At the r²SCAN level, La2YGa (space group Cmcm) shows a magnetic moment of 0.1 μB/atom.

At the r²SCAN+U level, CeCaNaBr<sub>6</sub> (space group P-31c, #163) shows a magnetic moment of 0.1 μB/atom.

According to r²SCAN, Rb2PuF7 (space group C2/c) has a magnetic moment of 0.3 μB/atom.

According to r²SCAN, SnZnMo<sub>4</sub>Ti<sub>2</sub>C<sub>4</sub> (space group P-6m2, #187) has a magnetic moment of 0.0 μB/atom.

According to r²SCAN, BeHgCsF<sub>6</sub> (space group C2, #5) has a magnetic moment of 0.0 μB/atom.

At the r²SCAN level, Tl<sub>4</sub>SiO<sub>4</sub> (space group I-4, #82) shows a magnetic moment of 0.0 μB/atom.

At the r²SCAN level, Hg5In2S8 (space group I-4m2) shows a magnetic moment of 0.0 μB/atom.

According to r²SCAN+rVV10, InSiS (space group P-3m1, #164) has a magnetic moment of 0.0 μB/atom.

According to r²SCAN, Na3AgMo2O8 (space group R-3m) has a magnetic moment of 0.0 μB/atom.

According to r²SCAN, Ti3NbC4 (space group Pm-3m) has a magnetic moment of 0.0 μB/atom.

At the r²SCAN level, Rh<sub>3</sub>F<sub>4</sub> (space group P-1, #2) (remark: the magnetic order is undecided) shows a magnetic moment of 0.0 μB/atom.

At the r²SCAN+rVV10 level, AlSi<sub>2</sub>C<sub>2</sub>N (space group Cmc2<sub>1</sub>, #36) shows a magnetic moment of 0.0 μB/atom.

As measured, unstrained UBiTe (P4/nmm) has a saturation moment per atom of 0.7333 μB (single crystal, along c, 2 K, VSM magnetisation against field). At the rVV10 level, UBiTe (space group P4/nmm) (+3% biaxial strain in the (001) plane) shows a magnetic moment of 0.9 μB/atom.

At the r²SCAN+U level, BaYVO4 (space group Pnma) shows a magnetic moment of 0.0 μB/atom.

At the r²SCAN level, TaSi (space group C2/c, #15) shows a magnetic moment of 0.0 μB/atom.

At the r²SCAN level, Ba3Cu2Ga (space group Cmcm) shows a magnetic moment of 0.0 μB/atom.

At the r²SCAN+U level, CdFeSn(PO4)3 (space group R3c) shows a magnetic moment of 0.0 μB/atom.

At the mBEEF level, Co<sub>2</sub>Cu<sub>3</sub>Mo (space group P-6m2, #187) (on the lattice of MoRu3Co2) shows a magnetic moment of 0.6 μB/atom.

At the HSEsol level, AuAgI<sub>2</sub> (space group Ibam, #72) shows a magnetic moment of 0.0 μB/atom.

According to GGA-PBEsol, CrMn2Pd (space group Fm-3m) (on the lattice of CrMn2Ni) (remark: doubtful) has a magnetic moment of 1.1 μB/atom.

At the optPBE-vdW level, a (001)-oriented Co<sub>2</sub>Mn<sub>3</sub> surface (space group C2/c, #15) (5.8 Å film) (remark: doubtful) shows a magnetic moment of 1.4 μB/atom.

At the r²SCAN level, Ni<sub>3</sub>Mn<sub>2</sub>As (space group R-3m, #166) shows a magnetic moment of 1.5 μB/atom.

At the r²SCAN+rVV10 level, Li2PdBr4 (space group Cmce) shows a magnetic moment of 0.0 μB/atom.

At the r²SCAN level, OsLaO<sub>5</sub> (space group C2/c, #15) shows a magnetic moment of 0.0 μB/atom.